Within HSE06+D3, O'-form P2O5 is found to have a K_HSE06 of 47 GPa, an elastic shear modulus μ at the HSE06 level of 42 GPa and an E (HSE06) of 97 GPa. As measured, P2O5 (amorphous) has a bulk modulus of 24.8 GPa (293 K), a shear modulus of 12.1 GPa and a Young's modulus of 31.3 GPa (293 K).
Within r2SCAN, ZrCuAg2 (space group Pmm2) is found to have a small-sphere absorption in water over the 400–700 nm range of 24 μm²/μm³ and a small-sphere absorption in water over the 700–1350 nm range of 3.7 μm²/μm³.
Within r2SCAN, CuAu3Zn4 (space group #166) is found to have a small-sphere absorption in water over the 400–700 nm range of 19 μm²/μm³ and a small-sphere absorption in water over the 700–1350 nm range of 0.98 μm²/μm³.
La3Pd6Cu2 (space group #229) was studied in r2SCAN, where its shear modulus μ equals 33.5 GPa, its Young's modulus E equals 89.6 GPa, its negative ratio of transverse to axial strain equals 0.34, its ρ equals 8.91 g/cm^3, its bulk modulus (K) equals 90.8 GPa and its elastic anisotropy index Aᵁ equals 0.73.
Within r2SCAN with HSE06 band edges, the point defect Zr_i in BaZrO3 (space group #167) is found to have an E_ZPL (hole capture, initial charge +3) of 3.57 eV, a reorganization energy for hole capture by the q = +3 defect of 0.82 eV, an average phonon energy for hole capture in charge state +3 of 50 meV, a lower bound on the Huang–Rhys factor S for hole capture in charge state +3 of 16.2, a classical barrier ΔEb for non-radiative hole capture in the +3 charge state of 2.31 eV and a vertical emission energy for radiative hole capture by the +3 state of 2.75 eV.
Within HSE06, CuC10N2H6Br6 (space group #2) is found to have a largest sphere-integrated Cu moment magnitude of 0.61 μ_B.
Zr3N4 (space group #62) (no spin) was studied in r2SCAN+rVV10, where its theoretical band gap equals 0.14 eV. In experiments on Zr3N4 (Pnma), the band gap is 1.8 eV (optical absorption).
KCoNp2S4 (space group #63) was studied in r2SCAN, where its mean atomic volume equals 24.1 Å³/atom.
Within HSE06, the point defect V_Sn in beta-SnB4O7 (remark: further charges may be stable) is found to have a (−/2−) charge transition level above the VBM of 0.66 eV and a (−/2−) charge transition level below the CBM of 4.14 eV.
Electrons in Ca3GeO (space group Pnma) was studied in HSE06 with spin–orbit coupling, where its maximum PF/τ at 600 K equals 13 ×10¹⁰ W/(m K² s) and its maximum PF/τ at 900 K equals 22 ×10¹⁰ W/(m K² s).
ZrCuSiAs-type LaMnAsO (space group #129) was studied in HSE06, where its theoretical band gap equals 1.74 eV. In the lab, it shows a band gap of 1.07 eV (tetragonal, ceramic, DC resistivity).
KCm(NH2)4 (space group #15) was studied in r2SCAN, where its n-type DOS effective mass equals 0.46 m_0, its effective density of states at the conduction band edge at 300 K equals 7.8e+18 per cm³, its spacing of the two lowest conduction bands in the spin channel of the CBM equals 1.14 eV, its effective hole mass equals 8.3 m_0, its valence band DOS mass equals 10 m_0 and its effective DOS Nv (T = 300 K) equals 8.3e+20 per cm³.
Within r2SCAN, NaBa2Ag2 (space group #127) is found to have a light transmittance τv of a 10 nm layer of 54 %, a hyperbolic bandwidth of 0.00 eV and an average imaginary part of the interband relative permittivity (800–2500 nm) of 27.
C8H20Cu3N2O14P4 (space group #2) was studied in r2SCAN+rVV10, where its electron effective mass parallel to the layers equals 7.2 m_0, its n-type DOS effective mass equals 8.5 m_0, its effective density of states at the conduction band edge at 300 K equals 6.2e+20 per cm³, its spacing of the two lowest conduction bands in the spin channel of the CBM equals 0.01 eV, its energy distance to the bottom of the conduction band of opposite spin equals 0.12 eV and its effective hole mass equals 9.4 m_0.
Sr5Ca5Mg2 (space group C2/m) was studied in r2SCAN (remark: metallic, and in good metals electrons carry most of the heat), where its bulk/shear modulus ratio equals 2.22, its longitudinal wave velocity equals 3.43 km s⁻¹, its sound velocity vT (shear mode) equals 1.82 km s⁻¹, its average elastic wave velocity vm equals 2.03 km s⁻¹, its θD equals 171 K and its minimum lattice thermal conductivity equals 0.31 W/m-K.
Within r2SCAN+rVV10, AuSb2 (space group #164) is found to have a number of electrons in occupied 5d states per Au atom of 9.6, an Au 5d-band center vs. EF (occupied states) of -5.17 eV, a number of electrons in occupied 5s states per Sb atom of 1.8, a Sb 5s-band center vs. EF (occupied states) of -9.16 eV, a number of electrons in occupied 5p states per Sb atom of 3.3 and a Sb 5p-band center vs. EF (occupied states) of -3.24 eV.
Within r2SCAN+U, Ca16AlV15O48 (space group #2) is found to have a K0 of 189 GPa.
Within r2SCAN with spin–orbit coupling, Tc2P3 (space group #12) (remark: The undoped crystal's own electrons and holes change the coefficient by 10 μV/K or more up to 10²¹ per cm³ at 300 K, up to 10²¹ at 600 K and up to 10²¹ at 900 K, and the second set's often at heavier doping and lower temperature too. Those values hang on the overlap, and on giving electrons and holes the same relaxation time. r2SCAN can close a real gap. HSE06 gives these bands no gap) is found to have a lowest principal conductivity over scattering time at 300 K without doping of 55 ×10¹⁸ per Ω m s, a lowest principal conductivity over scattering time at 600 K without doping of 58 ×10¹⁸ per Ω m s and a lowest principal conductivity over scattering time at 900 K without doping of 60 ×10¹⁸ per Ω m s.
Mn2WAl (space group #123) was studied in r2SCAN, where its small-sphere absorption in water over the 400–700 nm range equals 13 μm²/μm³ and its small-sphere absorption in water over the 700–1350 nm range equals 3.6 μm²/μm³.
Within r2SCAN+rVV10, Rb2ErCl5 (space group #62) (remark: 4f moments left out) is found to have a total magnetic moment per atom of 0.00 Bohr magnetons per atom.
Within PBEsol, TaCrIr6 (space group P4/mmm) is found to have a lowest zone-centre optic mode frequency (negative when imaginary) of 117.8 cm-1.
C11H13BrN2O2 (space group #4) was studied in r2SCAN+rVV10 shifted to the HSE06 gap, where its n∞ equals 1.77, its electronic contribution to the dielectric constant equals 3.12, its index of refraction at 589 nm equals 1.81, its optical birefringence (λ → ∞) equals 0.233, its refractive-index anisotropy at 589 nm equals 0.271 and its Vd equals 22.
Electrons in orthorhombic CsPbBr3 (space group Pnma) was studied in HSE06 with spin–orbit coupling, where its Seebeck coefficient at 300 K and a carrier concentration of 1e+18 cm⁻³ equals -552 uV/K, its Seebeck coefficient at 300 K and a carrier concentration of 1e+19 cm⁻³ equals -355 uV/K, its Seebeck coefficient at 300 K and a carrier concentration of 1e+20 cm⁻³ equals -164 uV/K and its Seebeck coefficient at 300 K and a carrier concentration of 1e+21 cm⁻³ equals -29 uV/K.
Within r2SCAN with HSE06 band edges, C on As's site in ZnAs2 (space group P21/c) (site 4e at 0.07 0.74 0.89, in the growth that favours it most) is found to have a formation energy with the Fermi level at midgap of 2.19 eV.
Cu2MgSnTe4 (space group #111) was studied in r2SCAN+rVV10, where its mean atomic volume equals 29.5 Å³/atom.
double perovskite Sr2HoRuO6 (at 600 K) was studied in r2SCAN, where its κph equals 1.8 W/m-K, its lattice thermal conductivity without isotope scattering equals 1.8 W/m-K, its lattice thermal conductivity at a grain size of 100 nm equals 1.6 W/m-K, its lattice component of thermal diffusivity equals 0.64 mm²/s, its CV per unit volume equals 2.88 MJ/(m³ K) and its specific-heat-weighted anharmonic phonon linewidth in percent of frequency equals 6.2.
Within r2SCAN, CaMnRuP2 (space group #119) is found to have a shear modulus μ of 77.1 GPa, a Young's modulus E of 186 GPa, a negative ratio of transverse to axial strain of 0.20, a ρ of 5.46 g/cm^3, a bulk modulus (K) of 102 GPa and an elastic anisotropy index Aᵁ of 0.23.
Within r2SCAN+rVV10 shifted to the HSE06 gap, C4H4O2 (space group #2) is found to have a n∞ of 1.70, an electronic contribution to the dielectric constant of 2.88, an index of refraction at 589 nm of 1.73, an optical birefringence (λ → ∞) of 0.553, a refractive-index anisotropy at 589 nm of 0.607 and a Vd of 29.
Within r2SCAN, Sr3CuIrO6 (space group #15) is found to have a total magnetic moment per atom of 0.00 Bohr magnetons per atom. Measurements on Sr3CuIrO6 (C2/c) find a saturation moment per atom of 0.05455 μB (chain structure of alternating CuO4 plaquettes and IrO6 octahedra, magnetization).
LiBaAlP2 (space group #12) was studied in r2SCAN, where its mean Bader basin volume V_Bader of Li equals 3.3 Å^3, its mean Bader basin volume V_Bader of Ba equals 27.6 Å^3, its mean Bader basin volume V_Bader of Al equals 6.9 Å^3 and its mean Bader basin volume V_Bader of P equals 36.7 Å^3.
Within r2SCAN+U+rVV10, K2Fe2O(C2O4)2Cl2·4H2O (space group #43) is found to have a mean atomic volume of 12.2 Å³/atom. As measured, it has a volume of 12.59 Å³/atom (100 K, diffraction).
Hf4Te5S (space group #12) was studied in HSE06, where its theoretical band gap with SOC equals 0.00 eV.